Computed values

compound & space group & case & functional & remark & result & lab value \\
\hline
Rh$_2$Ta$_5$V & P-4m2 & - & r²SCAN & - & ε$_1$ at 633 nm -2.2; Im(ε) at 633 nm 41 & - \\
BrCl$_2$I$_3$Rh$_2$ & P1 & - & r2SCAN+D3(BJ) & - & enthalpy of formation -0.74 eV per atom & - \\
HgSb$_2$Si & I-42d & - & HSE06+D3 & - & enthalpy of formation 0.14 eV per atom & - \\
LiZn$_{13}$ & Fm-3c & - & r²SCAN & - & absorption cross section per particle volume (C$_{abs}$/V) for a small sphere immersed in water, 400 to 700 nm 7.3 μm²/μm³; absorption cross section per particle volume (C$_{abs}$/V) for a small sphere immersed in water, 700 to 1350 nm 1.9 μm²/μm³ & - \\
Ba$_2$Cu$_2$HfS$_5$ & C2/m & neutral S vacancy defect (next to 2 Cu), 30-atom host supercell, chemical potentials taken from the elemental phases & GGA-PBEsol & doubtful & defect formation enthalpy ΔH$_f$ 3.29 eV & - \\
TlHgInCl6 & P312 & neutral H interstitial, 27-atom cell & r²SCAN & - & theoretical largest gap near E$_F$ 1.605 eV; theoretical E$_{gap}$ (HOMO-LUMO) 0.607 eV & - \\
K$_4$Si$_{23}$ & Pm-3n & - & LDA & - & longitudinal velocity of sound 7.83 km/s; transverse sound velocity 4.66 km/s; Debye temperature (Θ$_D$) 570 K & Debye temperature 577 K (type-I clathrate) \\
C$_{14}$H$_8$AsF$_8$N$_3$S & C2/c & - & r2SCAN+rVV10 & - & As 4p PDOS per atom integrated over occupied states 0.9; centre of gravity of the occupied As 4p states with respect to the top of the valence band -7.10 eV; N 2p PDOS per atom integrated over occupied states 3.4; centre of gravity of the occupied N 2p states with respect to the top of the valence band -3.71 eV; S 3p PDOS per atom integrated over occupied states 2.6; centre of gravity of the occupied S 3p states with respect to the top of the valence band -5.09 eV & - \\
Co$_6$La$_{12}$Si & Im-3 & - & r2SCAN + SOC & - & magnetocrystalline anisotropy constant 0.064 MJ/m³; magnetocrystalline anisotropy (MCA) 0.034 meV per magnetic atom & - \\
MnPSe$_3$ & C2/m & at a temperature of 300 K & r2SCAN+rVV10 & - & cubic anharmonicity of the forces at classical thermal amplitudes as a percentage of the harmonic term 17; four-phonon scattering as a percentage of all scattering of heat-carrying phonons 8; percentage of κ$_{lat}$ carried by phonon coherences 3 & - \\
GdLu3O6 & Ia-3 & - & r²SCAN & - & theoretical band-gap energy 4.09 eV & - \\
MgN$_2$Ti & Pnma & at a temperature of 600 K & r²SCAN & - & lattice contribution to the thermal conductivity along a within one grain of size 100 nm 4.8 W m-1 K-1; single-grain lattice thermal conductivity κ$_l$ (b axis, 100 nm grain) 11 W m-1 K-1; intragranular κ$_{lat}$ along the c axis (grain size 100 nm) 4.5 W m-1 K-1 & - \\
InPtSr$_3$ & C2/m & - & r²SCAN & - & unscreened free-carrier plasma energy ħω_p 2.56 eV; smallest principal value of unscreened ħω_p 2.03 eV; lowest volume plasmon energy E$_p$ 9.95 eV; −ε$_1$/ε$_2$ at 633 nm 0.40; opaque-surface solar absorptance α$_{sol}$ 43 %; daylight transmission at 10 nm thickness 40 % & - \\
LaAgGa5 & P4/mmm & - & r²SCAN & - & first-neighbor distance r(Ag–Ga) 2.67 Å; first-neighbor distance r(Ga–Ga) 2.81 Å; first-neighbor distance r(La–Ga) 3.10 Å & - \\
BaGeSe$_4$Zn & Ama2 & - & HSE & - & theoretical minimum direct band gap 2.63 eV; theoretical E$_g$^SOC 2.29 eV & band gap 2.46 eV (powder) \\
B20 NiSi & P213 & -1% biaxial strain in the (001) plane & r²SCAN & - & lowest zone-center optical phonon frequency (negative if imaginary) 108.2 cm⁻¹ & - \\
CdZn3S4 & P-4m2 & - & r²SCAN & without LO-TO splitting & highest Γ-point phonon frequency 328 cm⁻¹ & - \\
Mg2Rh2As & P4/mbm & - & r²SCAN & - & plasma frequency 4.45 eV; Fermi-surface rms average of v$_F$ 5.35 ×10⁵ m/s; figure of merit ρ$_{0λ}$ 13.9 ×10⁻¹⁶ Ω m²; lowest Drude plasma frequency 4.00 eV; highest plasma frequency ω$_p$ in any direction 5.25 eV; ρλ along the most favorable axis 11.3 ×10⁻¹⁶ Ω m² & - \\
Sc5FeZn4 & P4/mmm & - & r²SCAN & - & mass per unit volume 4.97 g/cc & - \\
At$_3$FrGe & R3m & - & r2SCAN+rVV10 & - & electric field gradient V$_{zz}$ at Fr 2.34 ×10²¹ V/m²; asymmetry parameter η of the Fr EFG tensor 0.00; electric field gradient V$_{zz}$ at Ge -1.20 ×10²¹ V/m²; asymmetry parameter η of the Ge EFG tensor 0.00; modulus of the germanium nuclear quadrupole coupling e²Qq/h 5.68 MHz; highest NQR transition frequency for Ge 0.947 MHz & - \\
Ba$_4$S$_3$Se & P2/m & at a temperature of 300 K & r2SCAN+rVV10 & - & cubic anharmonicity of the forces at classical thermal amplitudes as a percentage of the harmonic term 19; four-phonon scattering as a percentage of all scattering of heat-carrying phonons 6; percentage of κ$_{lat}$ carried by phonon coherences 3 & - \\
single-layer MoSe$_2$ in contact with IrO$_2$ (110) & - & - & r2SCAN+rVV10 & - & work of adhesion W$_{adh}$ for rigid separation 0.513 J/m²; equilibrium interlayer distance d$_{eq}$ 2.25 Å; contact work function 6.14 eV; vacuum-level shift ΔE$_{vac}$ upon sheet adsorption -0.852 eV & - \\
F$_9$K$_5$Pu & Cmc2$_1$ & - & r2SCAN+U & - & magnitude of m$_s$(Pu) with SOC 3.41 Bohr magnetons; total spin moment (SOC included) 3.85 μB per formula unit & - \\
Na2UZr2S6 & C2/m & - & r²SCAN & - & site-resolved magnetic moment (U) 2.27 Bohr magnetons; site-resolved magnetic moment (Zr) 0.22 Bohr magnetons & - \\
Ba$_2$BiIrO$_6$ & Fm-3m & - & r²SCAN & - & Fermi-level DOS including spin-orbit effects 0.18 per eV per atom & - \\
As$_3$BaZn$_3$ & Pm-3n & - & r²SCAN & - & asymmetry parameter η of the As EFG tensor 0.00; modulus of the arsenic nuclear quadrupole coupling e²Qq/h 79.3 MHz; highest NQR transition frequency for As 39.6 MHz & - \\
O$_6$ThV$_2$ & C2/m & - & r2SCAN+U & - & Th 6d PDOS per atom integrated over occupied states 1.2; centre of gravity of the occupied Th 6d states with respect to the top of the valence band -4.64 eV; Th 5f PDOS per atom integrated over occupied states 0.6; centre of gravity of the occupied Th 5f states with respect to the top of the valence band -3.37 eV; V 3d PDOS per atom integrated over occupied states 2.9; centre of gravity of the occupied V 3d states with respect to the top of the valence band -3.65 eV & - \\
Cd$_2$Cl$_4$F$_3$Rb$_3$ & Imm2 & - & r2SCAN+rVV10 & - & volume per atom 24.4 Å^3/atom & - \\
BaLaMn$_2$Se$_5$ & P4/mmm & - & r2SCAN+rVV10 & - & daylight transmission at 10 nm thickness 62 %; width of the hyperbolic region 0.63 eV; mean imaginary part of the interband dielectric function from 800 to 2500 nm 0.70 & - \\
amorphous Si52N38O10 at 2.454 g/cm³ & - & - & r2SCAN+rVV10 & a learned potential made the glass & Cahill-Pohl minimum thermal conductivity at 300 K 1.3 W m-1 K-1; high-temperature k$_{min}$ from the Cahill model 1.7 W m-1 K-1; longitudinal sound velocity v$_l$ 8.30 km/s; transverse sound velocity 5.00 km/s & - \\
Y2PdZn & P4/mmm & - & r2SCAN+rVV10 & - & volume per atom 21.7 Å^3/atom & - \\
AlAu$_2$Pd & P4/mmm & - & r²SCAN & - & unscreened free-carrier plasma energy ħω_p 6.47 eV; smallest principal value of unscreened ħω_p 5.41 eV; −ε$_1$/ε$_2$ at 633 nm 0.12; opaque-surface solar absorptance α$_{sol}$ 38 %; daylight transmission at 10 nm thickness 30 %; width of the hyperbolic region 0.00 eV & - \\